Simulation summary

Calculations on Hf3Rh2PdAl3 in P-62m (-2% biaxial strain in the (0001) plane) with LAK yield a N(E) within ~0.2 eV of EF of 0.420 states/eV per atom. With HSE06, we obtain for the (10-11) surface of Co5Ge3 in No. 193 (7.4 Å film) a N(E) within ~0.2 eV of EF of 0.147 states/eV per atom, a degree of spin polarisation around EF of 93.67 % and a largest local magnetic moment (spin contribution) of 1.889 Bohr magnetons. Calculations on a (100) thin film of AgCaCuSi2 (about 8 Å thick, with Pd for the outermost Ag) with HISS yield a N(E) within ~0.2 eV of EF of 0.407 states/eV per atom. Calculations on SbTe2 in No. 12 (on the lattice of AsTe2) with HSE12s yield a N(E) within ~0.2 eV of EF of 0.372 states/eV per atom. With r²SCAN, we obtain for GeTaTi in No. 139 a N(E) within ~0.2 eV of EF of 0.498 states/eV per atom, an orientationally averaged unscreened plasma frequency of 4.043 eV, a Drude plasma frequency for light polarized in the basal plane of 4.169 eV, an unscreened plasma frequency along c of 3.777 eV, a mean ρ0 × λ over crystal directions of 14.79 10⁻¹⁶ Ω m² and a ρ0λ within the basal plane of 14.57 10⁻¹⁶ Ω m². Calculations on beta-NNb2 with LDA yield a N(E) within ~0.2 eV of EF of 0.404 states/eV per atom. Calculations on As3W2 in No. 12 with EV93 yield a N(E) within ~0.2 eV of EF of 0.352 states/eV per atom. Calculations on MnCrP2 in P63/mmc (on the lattice of MnWP2) with WC yield a N(E) within ~0.2 eV of EF of 0.686 states/eV per atom, a degree of spin polarisation around EF of -12.24 % and a largest local magnetic moment (spin contribution) of 1.871 Bohr magnetons. Calculations on BiNiO3 in No. 160 with GGA-PBEsol yield a N(E) within ~0.2 eV of EF of 0.398 states/eV per atom, a degree of spin polarisation around EF of -17.56 % and a largest local magnetic moment (spin contribution) of 0.194 Bohr magnetons. As measured, BiNiO3 (P-1) has an ordered moment of 1.76 μB (for Ni, 5 K, neutron powder diffraction). Calculations on O6VY3 in No. 146 with MS1 (remark: doubtful: the run may have ended in a false, metastable or unconverged electronic or spin state) yield a N(E) within ~0.2 eV of EF of 0.527 states/eV per atom and a degree of spin polarisation around EF of 100 %. Calculations on CrN4NbTi2 in No. 119 with TM yield a N(E) within ~0.2 eV of EF of 0.450 states/eV per atom, a degree of spin polarisation around EF of 7.59 % and a largest local magnetic moment (spin contribution) of 2.466 Bohr magnetons. Calculations on L21 AlCrNi2 with PBEsol+SOC yield a N(E) within ~0.2 eV of EF of 0.886 states/eV per atom, a largest local magnetic moment (spin contribution) of 2.527 Bohr magnetons and a magnitude of the largest atomic orbital magnetic moment of 0.018 Bohr magnetons. Calculations on K4P2Pt in No. 166 with r²SCAN yield a N(E) within ~0.2 eV of EF of 0.863 states/eV per atom. Calculations on Nb3Te2 in No. 139 (-1% biaxial strain in the (001) plane) with r²SCAN+rVV10 yield a N(E) within ~0.2 eV of EF of 0.443 states/eV per atom. With r²SCAN, we obtain for Ga5LaRu in No. 123 (remark: doubtful) a N(E) within ~0.2 eV of EF of 0.330 states/eV per atom. With HSE06, we obtain for Ni2SnSb in P-6m2 (-1.2% biaxial strain in the (0001) plane) a N(E) within ~0.2 eV of EF of 0.360 states/eV per atom and an average Fermi velocity of 8.726 10⁵ m/s. Calculations on CuHf4Pt in No. 123 with LAK yield a N(E) within ~0.2 eV of EF of 0.587 states/eV per atom. With LDA, we obtain for TiCo2In in Fm-3m a N(E) within ~0.2 eV of EF of 0.717 states/eV per atom, an average Fermi velocity of 2.549 10⁵ m/s, a degree of spin polarisation around EF of 28.58 % and a largest local magnetic moment (spin contribution) of 0.487 Bohr magnetons. Calculations on RuCu3Al3 in R3m (+1% uniaxial strain along [11-20]) with GGA-PBEsol yield a N(E) within ~0.2 eV of EF of 0.548 states/eV per atom, an E_strained − E_unstrained of 0.391 meV atom⁻¹ and an applied uniaxial stress (σ > 0 for tension) of 0.994 GPa. Calculations on Co3Ru in No. 123 (on the lattice of MnCo3) with LDA yield a N(E) within ~0.2 eV of EF of 1.653 states/eV per atom, a degree of spin polarisation around EF of -45.25 % and a largest local magnetic moment (spin contribution) of 1.563 Bohr magnetons. With PBEsol+SOC, we obtain for CrMn2Pd in No. 225 (remark: doubtful) a N(E) within ~0.2 eV of EF of 1.140 states/eV per atom, a largest local magnetic moment (spin contribution) of 3.221 Bohr magnetons and a magnitude of the largest atomic orbital magnetic moment of 0.025 Bohr magnetons. With r²SCAN, we obtain for the (10-10) surface of BP2Ru3Sc3 in No. 189 (22.6 Å film) a N(E) within ~0.2 eV of EF of 0.319 states/eV per atom. With LDA, we obtain for Cu2NbTi3 in No. 123 (on the lattice of Ti3NbPd2) a N(E) within ~0.2 eV of EF of 1.459 states/eV per atom, a degree of spin polarisation around EF of 4.34 % and a largest local magnetic moment (spin contribution) of 0.481 Bohr magnetons. With vdW-DF-cx, we obtain for Cu2RuZr in No. 123 a N(E) within ~0.2 eV of EF of 0.221 states/eV per atom and an average Fermi velocity of 4.105 10⁵ m/s. Calculations on MoS2Te2Zr in No. 156 with SCAN yield a N(E) within ~0.2 eV of EF of 0.287 states/eV per atom. With revTPSS, we obtain for B2 NiAl in Pm-3m (+2% uniaxial strain along [110]) a N(E) within ~0.2 eV of EF of 0.419 states/eV per atom, an average Fermi velocity of 6.942 10⁵ m/s, an E_strained − E_unstrained of 3.822 meV atom⁻¹ and an applied uniaxial stress (σ > 0 for tension) of 5.229 GPa. Calculations on AlRu in No. 38 with r²SCAN yield a N(E) within ~0.2 eV of EF of 0.681 states/eV per atom. With GGA-PBEsol, we obtain for SnAs2Se2Te2 in I-4m2 (remark: doubtful) a N(E) within ~0.2 eV of EF of 0.352 states/eV per atom. With r²SCAN, we obtain for InMgSbSn in No. 99 (-0.75% uniaxial strain along [001]) (remark: doubtful) a N(E) within ~0.2 eV of EF of 0.368 states/eV per atom and an average Fermi velocity of 10.09 10⁵ m/s. Calculations on Al2IrMg4Pt in No. 187 with r²SCAN yield a N(E) within ~0.2 eV of EF of 0.422 states/eV per atom. With r²SCAN, we obtain for In2GaAsBi2 in Cm (on the lattice of In2GaAsSb2) a N(E) within ~0.2 eV of EF of 0.363 states/eV per atom. With AM05, we obtain for FeMnMo2 in No. 216 a N(E) within ~0.2 eV of EF of 0.996 states/eV per atom, an average Fermi velocity of 2.628 10⁵ m/s, a degree of spin polarisation around EF of 43.83 % and a largest local magnetic moment (spin contribution) of 1.822 Bohr magnetons.